| compound | symmetry | case | theory | result | experimental value |
|---|---|---|---|---|---|
| cubic cobalt diselenide | - | - | HSE06 | computed spin-resolved band gap (one channel) 1.97 eV | - |
| Ni4Au2Si7 | - | (001) film, about 8 Å thick, with Pd for the outermost Ni | LDA | DOS near E_F (about ±0.2 eV) 0.402 states/eV per atom | - |
| Pd8As2Te | C2/m | - | r2SCAN | elastic constant C11 149 GPa; elastic constant C12 123 GPa; elastic constant C13 109 GPa; elastic constant C22 187 GPa; elastic constant C23 131 GPa; elastic constant C33 197 GPa | - |
| (001)-oriented BiInSe2 surface | C2/m | outermost layer Se, subsurface In | r2SCAN+rVV10 | electron work function 6.26 eV | - |
| Ba2GaSe4 | P2_1/c | using the r2SCAN-rVV10 relaxed structure | r2SCAN0 | computed smallest direct band-gap energy E_g,dir 2.77 eV | band gap = 1.63 eV (UV/vis/NIR diffuse reflectance) |
| Al3B2As5 | Cm | - | HSE12s | computed largest gap near E_F 1.375 eV; computed energy gap between occupied and unoccupied states 1.375 eV | - |
| MgRu2Si2 | I4/mmm | - | r2SCAN | unscreened plasma energy of the conduction electrons 3.02 eV; unscreened plasma energy (minimum over polarisation directions) 2.50 eV; lowest volume plasmon energy E_p 21.09 eV; −ε′/ε″ (633 nm) 0.12; solar-weighted absorptance of an optically thick sample 47 %; daylight transmission at 10 nm thickness 24 % | - |
| PrCuS2 | P2_1/c | 300 K | r2SCAN | phonon thermal conductivity along the a axis 1.1 W/m·K; phonon thermal conductivity along b 1.3 W/m·K; κ_lat (c axis) 1.2 W/m·K | - |
| Y2ON | C2/c | - | r2SCAN | Im ε_inter at ħω = 0.5 eV 27; Im ε_inter at ħω = 0.75 eV 7.8; Im ε_inter at ħω = 1 eV 2.8; Im ε_inter at ħω = 1.25 eV 1.4; Im ε_inter at ħω = 1.5 eV 0.78; Im ε_inter at ħω = 2 eV 0.44 | - |
| PdPtSi2 | P4mm | -0.5% [100] uniaxial strain | SOGGA | mean atomic volume 13.9 Å^3/atom | - |
| RhPtGa4 | I41/amd | - | r2SCAN | electronic DOS at the Fermi energy 0.39 per eV per atom | - |
| K2ScUTe4 | P2/m | - | r2SCAN+rVV10 | density of states effective mass for electrons 1.1 mₑ; CB effective density of states at 300 K 2.7e+19 per cm³; splitting between the lowest CB and the next like-spin CB 0.04 eV; m_h* 1.5 mₑ; m*_DOS,h 4.0 mₑ; effective density of states in the valence band at 300 K 2e+20 per cm³ | - |
| KI2 | C2/m | - | r2SCAN+rVV10 | ∂E_g/∂p -138 meV/GPa; computed hydrostatic deformation potential of the gap (dE_g/dlnV) 1.45 eV; computed derivative of the smallest direct gap with respect to ln V 1.18 eV; bulk modulus under hydrostatic loading 10.6 GPa | - |
| CaGe4O9 | C2 | germanium self-interstitial (Ge_{i}) | HSE06 | transition level (2+/4+) above E_v 1.61 eV; transition level (2+/4+) below E_c 3.55 eV; double donor level (+/2+) above E_v 4.16 eV; double donor level (+/2+) below E_c 1.00 eV | - |
| CaSb2O4 | C2/m | - | r2SCAN+rVV10 | effective mass of electrons along the crystallographic c axis 0.72 mₑ; electron effective mass along b 0.89 mₑ; electron effective mass m* parallel to the reciprocal axis a* 7.4 mₑ | - |
| PrCd3P3 | P6_3/mmc | - | r2SCAN | first moment of the normalized praseodymium partial phonon density of states 98 cm⁻¹; first moment of the normalized cadmium partial phonon density of states 92 cm⁻¹; first moment of the normalized phosphorus partial phonon density of states 252 cm⁻¹ | - |
| KLiMn2Si4O12 | C2/m | at 600 K | r2SCAN+U | median group velocity v_g of the heat carriers in the most thermally resistive direction 2.0 km s⁻¹; median τ of heat-carrying phonons along the direction of lowest κ 4.2 ps | - |
| cubic gallium arsenide | - | lead on the gallium site (PbGa), in the growth environment that most promotes this defect | r2SCAN with HSE06 band edges | energy of defect formation with the Fermi level at the gap centre 0.97 eV | - |
| P21 HfZrO4(10-2) [ferroelectric hafnia (210)] on C2/c Ta2O5(100) | - | - | r2SCAN+rVV10 | W_sep 2.10 J/m2; shortest interatomic distance across the interface 1.99 Å; interfacial dipole -1.72 eV | - |
| VFe4Co | P3m1 | (01-11) surface | r2SCAN | surface energy σ 2.78 J/m2 | - |
| Nb2RhSe6 | C2/m | - | r2SCAN+rVV10 | E_exf 23.5 meV/Å^2; E_exf 82 meV/atom; density of states D(E_F) of the free-standing layer 0.28 per eV per atom; work function of the layer 5.58 eV; layer thickness d (between outermost atomic centres) 3.89 Å | - |
| CuPd3Ni4 | R-3m | - | r2SCAN | computed E_g 0.00 eV | - |
| KLaSe2 | P63/mmc | - | r2SCAN+rVV10 | electron band mass 0.70 mₑ | - |
| TaNb2C3 | P-62c | - | WC | DOS near E_F (about ±0.4 eV) 0.615 states/eV per atom | - |